Simulation summary

ZnTaNi2 (P4/mmm, tetragonal) by DFT (PBEsol) -> density of states within about 0.2 eV of the Fermi energy 0.589 states/eV per atom, arithmetic mean of the Voigt and Reuss shear moduli 71.24 GPa, Hill-averaged Young's modulus 190.4 GPa, elastic tensor component C11 258.2 GPa, elastic tensor component C12 157.8 GPa, elastic tensor component C13 170.3 GPa
SrSn2O3 (Pcca, orthorhombic) by r2SCAN+rVV10 (remark: has imaginary modes) -> softest phonon mode frequency (negative if unstable) -11 cm-1, highest phonon frequency ω_max 567 cm-1, highest longitudinal-optic mode frequency at the Brillouin zone centre 567 cm-1
YPt5Sb (P4/mmm, tetragonal) by r2SCAN meta-GGA (remark: metallic, and in good metals electrons carry most of the heat) -> Wiedemann–Franz electronic thermal conductivity at 300 K 43 W/m·K, bulk modulus divided by modulus of rigidity 3.11, compressional wave velocity 4.06 km s⁻¹, v_t 1.93 km s⁻¹, Debye-averaged speed of sound 2.17 km s⁻¹, T_D 246 K, amorphous limit of the lattice thermal conductivity 0.64 W/m·K
TbRhO3 (Pnma), at 300 K by r2SCAN meta-GGA -> lattice thermal conductivity along the a axis 6.5 W/m·K, κ_L,b 5.3 W/m·K, κ_L along c 5.4 W/m·K
monoclinic hafnium oxide (P2_1/c, monoclinic), [001], [010] shear strain component = +2.25% by mTASK -> theoretical E_g 5.72 eV; vs measured: unstrained HfO2 (monoclinic, P21/c): band gap = 5.7 eV
Ca2Pd2Si (Immm, orthorhombic), in the unit cell of La2Pd2Si by HSE06 hybrid DFT -> theoretical E_g 0.00 eV
KNbO3/Ba0.5Pb0.5SnO3 on LaScO3(001) by a dielectric-dependent hybrid+SOC (remark: this method failed a lab check: barrier for electrons) -> CBO (Ba0.5Pb0.5SnO3 − KNbO3) 0.147 eV
C10H8I2N2O2Pb (C2/c, monoclinic) by r2SCAN+rVV10 -> E_f -0.11 eV/atom
SrCu4Ge2 (Cmmm, orthorhombic) by r2SCAN meta-GGA -> reflectivity (450 nm) 44 %, reflectivity (550 nm) 53 %, reflectivity (633 nm) 59 %, reflectivity (650 nm) 59 %
titanium arsenide (P-6m2, hexagonal), (0001) biaxial strain, ε_∥ = -3%, ε_⊥ = 0 by HSE12s -> theoretical E_g 0.00 eV; vs measured: unstrained TiAs (P63/mmc): band gap = 0 eV (metallic, no gap)
Ba2OTe (P4/nmm, tetragonal), fluorine incorporated on the oxygen sublattice by HSE06 hybrid DFT -> (0/+1) charge transition level above the VBM 2.58 eV, (0/+1) charge transition level below the CBM 0.02 eV
Sr2ZnBiP (P2_1/m, monoclinic), oxygen incorporated on the bismuth sublattice, Δμ at the growth limit of lowest defect ΔH_f by r2SCAN+rVV10 with HSE06 band edges -> formation energy (E_F = E_g/2) 2.95 eV
Ba5(BO3)3Br (C222_1, orthorhombic) by r2SCAN meta-GGA -> compression modulus 65 GPa
ordered GeS0.125Se0.875 (Pm, monoclinic), bromine incorporated on the selenium sublattice (site 3 of 5), substituted fraction x = 1/14 by r2SCAN meta-GGA -> theoretical max. energy gap near E_F 1.022 eV, theoretical energy separation between the highest filled and lowest empty states 0.000 eV
C15H17NO4 (P-1, triclinic) by r2SCAN+rVV10 shifted to the HSE06 gap -> refractive index extrapolated to infinite wavelength 1.76, clamped-ion dielectric permittivity ε(∞) 3.10, n(589 nm) 1.81, double refraction at long wavelengths 0.231, birefringence (λ = 589 nm) 0.259, Abbe value 23
FeRhAl2 (I4/mmm, tetragonal) by r2SCAN meta-GGA -> electric field gradient (EFG) V_zz at iron nuclei -4.16 ×10²¹ V/m², iron electric field gradient (EFG) asymmetry parameter 0.00, electric field gradient (EFG) V_zz at rhodium nuclei 4.00 ×10²¹ V/m², rhodium electric field gradient (EFG) asymmetry parameter 0.00, electric field gradient (EFG) V_zz at aluminum nuclei -0.47 ×10²¹ V/m², aluminum electric field gradient (EFG) asymmetry parameter 0.00
Mg4TeSe2S (P-4m2, tetragonal), sulfur-site vacancy by r2SCAN+rVV10 with HSE06 band edges -> N_unpaired (q = +2) 0.00, N_unpaired (q = +1) 1, N_unpaired (q = 0) 0.00
Pd5SnSe2 (I4/mmm, tetragonal), two-dimensional structure, 1L by rVV10 -> cleaving energy 0.62 J/m2
Sr2MnHfS5 (Cmc2_1, orthorhombic) by r2SCAN meta-GGA -> elastic constant C11 114 GPa, elastic constant C12 26.5 GPa, elastic constant C13 24.9 GPa, elastic constant C22 79.0 GPa, elastic constant C23 33.8 GPa, elastic constant C33 49.1 GPa
NaCaBi (P-62m, hexagonal) by r2SCAN+SOC -> E_g (r2SCAN+SOC) 0.42 eV
sodium hexafluoroferrate (P2_1/c, monoclinic), neutral interstitial hydrogen, 40 atoms/cell by HISS (remark: doubtful) -> theoretical max. energy gap near E_F 1.920 eV
Rb3BAs2 (C2/c, monoclinic), As–B antisite pair, charge: 0 by r2SCAN+rVV10 -> formation energy of a close antisite pair 2.82 eV
calcium ferrite-type CaAl2O4(111) surface (Pnma, orthorhombic) by r2SCAN meta-GGA -> surface formation energy 1.66 J/m2
matlockite-type lead fluorobromide by rev-vdW-DF2 -> unit cell dimension a 4.194 Å, cell length c 7.614 Å; vs measured: a = 4.18, c = 7.59 Å (PbFCl type)